DFT results

A15 Nb3Ge [#223] by MS2 → longitudinal velocity of sound 5.63 km/s, vT 2.75 km/s, Debye temperature TD 359 K [expt.: longitudinal speed of sound = 5.78 km/s (300 K), transverse speed of sound = 2.9 km/s (300 K), Debye temperature = 302 K (calorimetric, low-temperature specific heat)]
In2Mg2Se4S [#164], at 300 kelvin by r2SCAN+rVV10 → median vg (heat carriers, highest-κ direction) 1.5 km/s, median relaxation time of heat-carrying phonons along the highest-κ direction 13 ps
Zr3Te [#82], dilute Sn dopant by r2SCAN (remark: it replaces Te; with a chemical potential of -2.31 eV for the replaced atom) → heat of solution with respect to the pure elemental solute -1.71 eV
AgLuSSe [#166], (11-20) in-plane biaxial strain of -3% by r2SCAN → lowest optical-branch frequency at the BZ center (negative for an imaginary mode) 45.46 cm⁻¹, mean clamped-ion dielectric constant 7.653, directionally averaged long-wavelength refractive index 2.766
BiPaS4 [P2/m] by r2SCAN+rVV10 → E_f -1.19 eV atom⁻¹
Rh4Cu3BaO12 [#204] by r2SCAN → Curie temperature 161 K, T_ord (mean field) 209 K, ΘCW 195 K, energy span of the magnon dispersion 290 meV
ZnRu2W [#123] by r2SCAN (remark: metallic, and in good metals electrons carry most of the heat) → B/G ratio 2.58, longitudinal sound velocity 5.34 km/s, shear-wave speed cs 2.70 km/s, vm 3.03 km/s, Debye temperature TD 373 K, minimum lattice thermal conductivity κ_min 1.0 W/(m K)
Al2Ag2La [#139], (110) in-plane biaxial strain of -1.5% by PBEsol → lowest optical-branch frequency at the BZ center (negative for an imaginary mode) 49.22 cm⁻¹
B20 CrGe [P213], -1.5% uniaxial strain along [111] by SevenNet-l3i5 (machine-learned potential) → strain energy per atom 1.725 meV atom⁻¹, uniaxial stress (+ tensile, − compressive) -2.707 GPa
Zn4Ag3 [#71] by r2SCAN → reflectivity (450 nm) 67 %, reflectivity (550 nm) 72 %, reflectivity (633 nm) 74 %, reflectivity (650 nm) 75 %
RhBaSi [#129] by r2SCAN+rVV10 → average Bader volume of Ba 39.4 Å^3, average Bader volume of Rh 20.1 Å^3, average Bader volume of Si 23.2 Å^3
Cr3TeI7 [#156] by HSE06 → magnitude of the largest Cr magnetic moment within atomic spheres 3.27 μB, magnitude of the largest Te magnetic moment within atomic spheres 0.35 μB, magnitude of the largest I magnetic moment within atomic spheres 0.10 μB